Computed values

formula; symmetry; case; experiment; theory; remark; result
spinel cadmium indate; -; -; a = 9.167 Å (spinel); r2SCAN+D3; -; cell length a 9.175 Å
AuGeAs2; C2/m; -; -; DFT-r2SCAN; -; "cell length a 11.30 Å; b 3.662 Å; cell length c 4.146 Å; density 8.624 g/cm³; mean distance to the closest neighbouring atom 2.558 Å; conventional unit-cell parameter β 109.8 deg"
FeB-type lanthanum monosilicide; -; -; a = 8.38, b = 3.99, c = 6.02 Å (diffraction, on the paper's own axes); DFT (LDA); -; "cell length a 8.308 Å; b 3.929 Å; cell length c 5.936 Å"
Ag10AlCd; C2/m; under biaxial strain of -1.5% in the (010) plane; -; DFT-r2SCAN; -; "cell length a 9.517 Å; b 8.907 Å; cell length c 4.922 Å; density 9.863 g/cm³; mean distance to the closest neighbouring atom 2.837 Å; shortest Cd nearest-neighbour distance 2.894 Å"
AuSn4P2; C2/m; -; -; DFT-r2SCAN; -; "cell length a 14.65 Å; b 3.821 Å; cell length c 6.768 Å; density 6.979 g/cm³; mean distance to the closest neighbouring atom 2.627 Å; conventional unit-cell parameter β 112.8 deg"
ordered Sr0.75Ca0.25S; P4/mmm; -; -; DFT-HSE06; -; "cell length a 4.217 Å; cell length c 11.90 Å; density 3.382 g/cm³; mean distance to the closest neighbouring atom 2.931 Å; shortest interatomic distance d_min 2.897 Å"
Ti4CoSn; P4/mcc; -; -; DFT-r2SCAN; -; "cell length a 6.209 Å; cell length c 5.311 Å"
Ag4Hg3Sn2Se9; P1; Cu substitutional on Hg (site 1 of 3), substituted fraction x = 1/6; -; DFT-PBEsol; -; "cell length a 7.334 Å; b 7.346 Å; cell length c 10.38 Å; average bond length at the dopant site (4 nearest neighbors) 2.370 Å; lattice volume change on a per-atom basis -2.245 %"
CsBi2F7; Cmmm; ε_[001] = +0.75%, uniaxial; -; DFT-HSE06; -; "cell length a 7.302 Å; b 11.95 Å; cell length c 4.588 Å; density 5.674 g/cm³; mean distance to the closest neighbouring atom 2.406 Å; shortest F nearest-neighbour distance 2.298 Å"
TlHHfF6; P1; -; -; DFT-PBEsol; doubtful; "cell length a 5.130 Å; b 5.558 Å"
Cu2NbVO6; R3; ε_[0001] = -4.5%, uniaxial; -; DFT-r2SCAN; -; "cell length a 5.142 Å; cell length c 13.52 Å; density 5.906 g/cm³; mean distance to the closest neighbouring atom 1.889 Å; shortest Cu nearest-neighbour distance 2.024 Å; longest Cu bond length in the first coordination shell 2.264 Å"
diamond (carbon); -; -; a = 3.56 Å (diamond); DFT-r2SCAN; -; cell length a 3.560 Å
ordered Ba0.2Ca0.8Te; C2/m; under biaxial strain of -4.5% in the (001) plane; -; DFT-PBEsol; -; "cell length a 14.39 Å; b 4.336 Å; cell length c 11.50 Å; density 4.967 g/cm³; mean distance to the closest neighbouring atom 3.089 Å; shortest Ba nearest-neighbour distance 3.290 Å"
C24H10F24N10Rh2; P-1; -; a = 9.359, b = 9.434, c = 10.913 Å (100 K, X-ray diffraction, on the paper's own axes); rVV10; -; "cell length a 9.254 Å; b 9.311 Å; cell length c 10.61 Å; density 2.168 g/cm³; mean distance to the closest neighbouring atom 1.309 Å; shortest N nearest-neighbour distance 1.157 Å"
Ag2Al; Pmmn; -; Ag2Al (Mg type (hP2), P63/mmc): density 8.12 g/cm³; DFT-r2SCAN; -; "cell length a 2.968 Å; b 3.961 Å; cell length c 8.509 Å; density 8.058 g/cm³; mean distance to the closest neighbouring atom 2.746 Å; shortest Al nearest-neighbour distance 2.733 Å"
Mg2Ni3As; P63/mmc; -; -; DFT-r2SCAN; -; "cell length a 4.976 Å; cell length c 7.483 Å"